Values from experiment

As measured, Lu2SnC (211 MAX phase, P63/mmc, 8 atoms per cell) is found to have a unit-cell volume of 162 Å³.

Na (bcc, Im-3m, 2 atoms per cell, 298 K) was studied experimentally, and its unit-cell volume equals 79 Å³.

H13C6N2Cl (Cmc21, Z = 4, 120 K, diffraction) was studied experimentally, and its unit-cell volume equals 737 Å³.

As measured, LiGdO2 (Pnma, Z = 4, diffraction) is found to have a unit-cell volume of 208 Å³.

As measured, FeMoClO4 (P4/nmm, Z = 2, diffraction) is found to have a unit-cell volume of 227 Å³.

As measured, RbVBr3 (P63cm, Z = 6, diffraction) is found to have a unit-cell volume of 879 Å³.

As measured, YAl3 (BaPb3 type, R-3m, hexagonal axes, Z = 9, X-ray powder diffraction) is found to have a unit-cell volume of 702 Å³.

Cr2Al (I4/mmm, 6 atoms per cell, 298 K) was studied experimentally, and its unit-cell volume equals 78 Å³.

MgMoO4 (C2/m, Z = 8, 293 K, diffraction) was studied experimentally, and its unit-cell volume equals 635 Å³.

As measured, ThZn2 (P6/mmm, 3 atoms per cell, diffraction) is found to have a unit-cell volume of 65 Å³.

Ti2Mn (E9_3, Fd-3m, 96 atoms per cell) was studied experimentally, and its unit-cell volume equals 1450 Å³.

V2O5 (Pmmn, Z = 2, 292 K, diffraction) was studied experimentally, and its unit-cell volume equals 179 Å³.

As measured, Cs2MnF5 (P4/mmm, 8 atoms per cell, 298 K, X-ray diffraction) is found to have a unit-cell volume of 174 Å³.

As measured, ScH2 (fluorite, Fm-3m, 12 atoms per cell) is found to have a unit-cell volume of 109 Å³.

CrAs (Pnma, Z = 4, powder X-ray diffraction) was studied experimentally, and its unit-cell volume equals 122 Å³.

As measured, CeNbO4 (C2/c, 24 atoms per cell, diffraction) is found to have a unit-cell volume of 324 Å³.

CuH9C4SCl (P21/c, Z = 4, 250 K, diffraction) was studied experimentally, and its unit-cell volume equals 628 Å³.

As measured, CdH4C6S2N4 (P21/m, 34 atoms per cell, 293 K, diffraction) is found to have a unit-cell volume of 485 Å³.

As measured, GdFe2 (Fd-3m, 24 atoms per cell, X-ray diffraction) is found to have a unit-cell volume of 405 Å³.

BaNiGe (Pnma, 12 atoms per cell, 293 K, diffraction) was studied experimentally, and its unit-cell volume equals 300 Å³.

Y2Fe17 (Th2Zn17 type, R-3m, hexagonal axes, 57 atoms per cell) was studied experimentally, and its unit-cell volume equals 769 Å³.

Cs2CeCl6 (K2GeF6 type, P-3m1, Z = 1) was studied experimentally, and its unit-cell volume equals 292 Å³.

H4NF (P63mc, Z = 2, diffraction) was studied experimentally, and its unit-cell volume equals 122 Å³.

BH5N2F4 (C2/c, Z = 8, diffraction) was studied experimentally, and its unit-cell volume equals 850 Å³.

As measured, LaSe (Fm-3m, Z = 4, X-ray diffraction) is found to have a unit-cell volume of 223 Å³.

K2Li14Zr3O14 (Immm, 66 atoms per cell, diffraction) was studied experimentally, and its unit-cell volume equals 700 Å³.

AlPO4 (C2221, 24 atoms per cell, powder) was studied experimentally, and its unit-cell volume equals 351 Å³.

C8H5F (P21, Z = 2, 90 K, diffraction) was studied experimentally, and its unit-cell volume equals 304 Å³.

As measured, Th7Fe3 (hexagonal, Th7Co3 type, P63mc, Z = 2, X-ray diffraction) is found to have a unit-cell volume of 517 Å³.

As measured, Sr3Li6Ta2O11 (Pmma, 44 atoms per cell, 298 K, diffraction) is found to have a unit-cell volume of 515 Å³.

BaFeO2F (6H hexagonal perovskite, P63/mmc, 30 atoms per cell, powder, 300 K, coupled Rietveld XRD and neutron diffraction) was studied experimentally, and its unit-cell volume equals 409 Å³.

As measured, CeVO4 (I41/a, 24 atoms per cell, powder X-ray diffraction) is found to have a unit-cell volume of 316 Å³.